DFT results

derived from a calculation of effective masses (r2SCAN on HSE06+D3's structure, without spin-orbit coupling) gives Sb2S2ICl (space group Pmc21) a limited DOS mass of electrons calculated with r2SCAN of 1.46 m_e.

r2SCAN meta-GGA predicts that RbPb2 (space group Imma) has a cell volume per atom of 38 Å^3/atom.

DFT (PBEsol) gives B1 cesium chloride a density ρ of 3.404 g/cm³, an average nearest-neighbor distance of 3.450 angstrom, an a-axis lattice constant of 6.900 angstrom and an average nearest-neighbor distance at the 6-coordinate Cs site of 3.450 angstrom. Measurements on it find a density of 3.23 g/cm³ (halite type, high-temperature phase) and a = 7.094 Å (B1, high-temperature form, above 470 C).

PET-MAD-S 1.6+D3(BJ) (machine-learned potential) gives a sheet of InGaS2 (space group R3m) (3 layers) a cleavage energy of 0.3 J m⁻².

anisotropic Eliashberg theory in PBEsol gives LaY (space group P63/mmc) an anisotropic Eliashberg T_c of 4.4 K. Experiment gives LaY (phase not stated) a superconducting temperature of 1.7 K.

DFT-LDA gives Ag6InSn (space group P4/mmm) (+1.5% biaxial strain in the (001) plane) a calculated bandgap of 0.0 eV.

isotropic Eliashberg theory in r2SCAN predicts that Mo₂ZrScC₄ (space group P3̄m1) has a r2SCAN superconducting transition temperature from isotropic Eliashberg theory of 15.0 K.

r2SCAN meta-GGA gives LiZr3C2O2 (space group R-3m) a density ρ of 5.82 g/cm³, an energy relative to the most stable decomposition products of 28 meV atom⁻¹, a crystal binding energy relative to isolated atoms of 6.93 eV atom⁻¹ and a DOS at E_F of 0.11 per eV per atom.

r2SCAN+rVV10 gives LiCs₂SbBr₆ (space group Fm3̄m) a net magnetization of 0.0 Bohr magnetons per atom.

WC gives L21 AlCu₂Zr a cell volume per atom of 15 Å^3/atom.

r2SCAN+U+rVV10 gives W3Mo2Cl15 (space group C2/m) a maximum on-site magnetic moment of 2.14 μB and a μ_0M of 0.00 T.

PBEsol+DMFT at 600 K with a fixed double counting, paramagnetic predicts that Cr₁₂LaB₆ (space group R3̄m) (double counting: fixed, kelvin: 600) has an E_g (DMFT, paramagnetic) of 0.0 eV, a DMFT mass enhancement of 1.3, a Sommerfeld coefficient γ per formula unit from DMFT of 42.6 mJ/(mol K²), a largest long-lived local moment of the paramagnet along a single axis from dynamical mean-field theory of 0.4 μB and a maximum instantaneous local moment along a single axis (DMFT) of 2.00 μB.

r2SCAN meta-GGA gives LaRb₂SbS₄ (space group Cm) a net magnetization of 0.0 Bohr magnetons per atom.

r2SCAN meta-GGA predicts that ZnCu₂Ti (space group Fm3̄m) has a density ρ of 7.64 g/cm³, an energy relative to the most stable decomposition products of -25 meV atom⁻¹, a crystal binding energy relative to isolated atoms of 3.68 eV atom⁻¹ and a DOS at E_F of 0.39 per eV per atom.

r2SCAN meta-GGA gives Al₃MnZr₂ (space group P6₃/mmc) a density ρ of 5.03 g/cm³, an energy relative to the most stable decomposition products of -30 meV atom⁻¹, a crystal binding energy relative to isolated atoms of 4.77 eV atom⁻¹ and a DOS at E_F of 0.47 per eV per atom.

r2SCAN meta-GGA gives B2 ZnLu (space group Pm3̄m) a cell volume per atom of 21 Å^3/atom. Experimentally, ZnLu (Pm-3m) has a volume of 21.27 Å³/atom (diffraction).